| formula | space group | system | functional | remark | result | measured |
|---|---|---|---|---|---|---|
| AlZn2AgS3O | Cm | - | LDA | - | formation energy -1.09 eV per atom | - |
| NS | P2_1/c | external pressure of 3 GPa | PBEsol+D4 | doubtful: a label or description may not fit the structure that was computed | lowest optical phonon at the zone centre (negative if imaginary) 118.0 cm⁻¹ | - |
| SnLa2SrO6 | R3 | - | r²SCAN | - | static dielectric constant 18.0 | - |
| C16H14O10 | P-1 | - | r2SCAN+rVV10 | - | electron density of states mass 2.8 m_e; effective density of conduction states at 300 K 1.2e+20 per cm³; distance to the next conduction band 0.68 eV; hole mass 5.2 m_e; hole density of states mass 4.8 m_e; effective density of valence states at 300 K 2.6e+20 per cm³ | - |
| inverse spinel In2MgS4 | Imma | - | rVV10 | - | calculated least direct gap 0.76 eV | - |
| MnAmSbO6 | P-31c | - | r2SCAN+U | - | mean Bader basin volume (Mn) 6.7 Å³; mean Bader basin volume (Am) 18.1 Å³; mean Bader basin volume (Sb) 8.9 Å³; mean Bader basin volume (O) 13.5 Å³ | - |
| Al2InZr | P4/mmm | - | r²SCAN | - | field gradient Vzz (Zr) -1.75 ×10²¹ V/m²; field gradient's asymmetry (Zr) 0.00; quadrupole coupling size (Zr) 7.45 MHz; highest NQR line (Zr) 2.24 MHz; field gradient Vzz (In) 9.39 ×10²¹ V/m²; field gradient's asymmetry (In) 0.00 | - |
| Al4CdSb3AsSe | Pm | - | r²SCAN | - | electron effective mass 0.15 electron masses | - |
| β-white P | - | external pressure of 1 GPa | r2SCAN+D3(BJ) | without LO-TO splitting | highest zone-center phonon 622 cm⁻¹ | P (orthorhombic A17 black phosphorus, Cmce) at ambient pressure: highest zone-centre phonon = 467 cm⁻¹ (Raman) |
| AgNa2KO2 | Pnnm | - | r2SCAN shifted to the HSE06 gap | - | refractive index at 589 nm (along a) 1.92; refractive index at 589 nm (along b) 1.95; refractive index at 589 nm (along c) 1.86 | - |
| AuMgO2 | Cmmm | - | r²SCAN | - | mean Bader charge (Mg) 1.76 e; mean Bader charge (Au) 0.74 e; mean Bader charge (O) -1.25 e | - |
| Al2AgMgY4 | R-3m | - | r²SCAN | - | unscreened plasma energy of free electrons 2.62 eV; lowest plasmon 12.47 eV; plasmonic quality −ε1/ε2 at 633 nm 0.03; sunlight absorbed by an opaque piece 46 %; daylight through a 10 nm film 25 %; width of hyperbolic range 0.00 eV | - |
| Sr2YSbO6 | C2/m | on the lattice of Sr2ScSbO6 | evGW0@r2SCAN | - | calculated smallest direct gap 7.396 eV | - |
| SrCaS6 | P-4 | - | HSE | - | electron effective mass 0.51 electron masses | - |
| Zr2RuGa3 | P63/mmc | - | r²SCAN | - | density 8.17 g/cm³; energy above competing phases 27 meV/atom; cohesive energy 5.01 eV/atom; states at Fermi level 0.53 per eV per atom | - |
| CuPd2Sr2 | Immm | - | r²SCAN | - | mean Bader charge (Sr) 1.30 e; mean Bader charge (Pd) -1.09 e; mean Bader charge (Cu) -0.42 e | - |
| AlIn3O6 | R-3 | Mg incorporated on the Al sublattice, Wyckoff site 3b, x = 0, y = 0, z = 0.5 | r2SCAN with HSE06 band edges | further charges may be stable | zero phonon line (electron capture at charge 0) 2.48 eV; relaxation energy (electron capture at charge 0) 0.88 eV; mean phonon energy (electron capture at charge 0) 52 meV; lower bound on the Huang Rhys factor (electron capture at charge 0) 17.0; classical barrier to nonradiative capture (electron capture at charge 0) 0.73 eV; emission peak if radiative (electron capture at charge 0) 1.60 eV | - |
| C8H12N2NiO4S | Pmc2_1 | - | HSE | - | calculated band gap 4.99 eV | - |
| Pd14FeTi | P4/mmm | - | r2SCAN with spin–orbit coupling | - | orbital moments (spins along c, Ti) -0.003 μB; orbital moments (spins along a, Ti) -0.002 μB | - |
| Al2Ga3Zn3CdCsTe3Se9 | P1 | - | r2SCAN+rVV10 | - | formation energy -0.83 eV per atom | - |
| TaTiAlO6 | P4_2nm | - | r2SCAN with spin–orbit coupling | - | r2SCAN gap with the coupling 2.47 eV | - |
| GaWHfC | P-3m1 | - | PET-OMAD-S (machine-learned potential) | without LO-TO splitting | highest zone-center phonon 641 cm⁻¹ | - |
| CsSiP2O7F | P2_1 | - | r²SCAN | - | largest longitudinal e 0.24 C/m²; largest longitudinal d 7.4 pC/N; largest shear d 15.4 pC/N; size of hydrostatic d 4.4 pC/N; largest longitudinal g 144 mV m/N; largest thickness coupling k2 2.1 % | - |
| Pd12Al3Bi | P4/mmm | - | r²SCAN | - | field gradient Vzz (Bi) 13.0 ×10²¹ V/m²; field gradient's asymmetry (Bi) 0.00; quadrupole coupling size (Bi) 133 MHz; highest NQR line (Bi) 22.1 MHz | - |
| Mo10Ag6O33 | P-1 | Mo vacancy, Wyckoff position 2i (0.18, -0.0, 0.68), chemical potentials set by the decomposition products | r2SCAN with HSE06 band edges | further charges may be stable | formation energy with Fermi level at valence band top (charge -6) 17.11 eV | - |
| MgBr2(0001) (P-3m1) on a CaO(100) (Fm-3m) substrate | - | - | r2SCAN+rVV10 | - | work of separation 0.27 J/m²; shortest distance across 3.26 Å; interface dipole -0.25 eV | - |
| Al9Fe2Si4O24 | C2/m | - | r2SCAN+U | - | elastic constant (C44) 83.5 GPa; elastic constant (C55) 164 GPa; elastic constant (C66) 130 GPa; elastic constant (C15) -10.8 GPa; elastic constant (C25) 2.5 GPa; elastic constant (C35) -11.1 GPa | - |
| Fe5HoP3 | Pnma | - | r²SCAN | - | mean Bader charge (Ho) 1.60 e; mean Bader charge (Fe) 0.41 e; mean Bader charge (P) -1.22 e | - |
| LiIn2SbTe2 | I-4m2 | -1.5% biaxial strain in the (110) plane | r²SCAN | - | lowest optical phonon at the zone centre (negative if imaginary) 38.49 cm⁻¹ | - |
| AlHg2CuS4 | I-4 | - | HSE06 with spin–orbit coupling | - | undoped Seebeck coefficient with scattering by density of states (900 K) -712 μV/K | - |
| V3MgY4O12 | P-1 | - | r2SCAN+U | - | magnetic moment 0.00 μB per atom | - |
| Rh2Ge3Te3 | R-3 | - | r²SCAN | - | formation energy -0.42 eV per atom | - |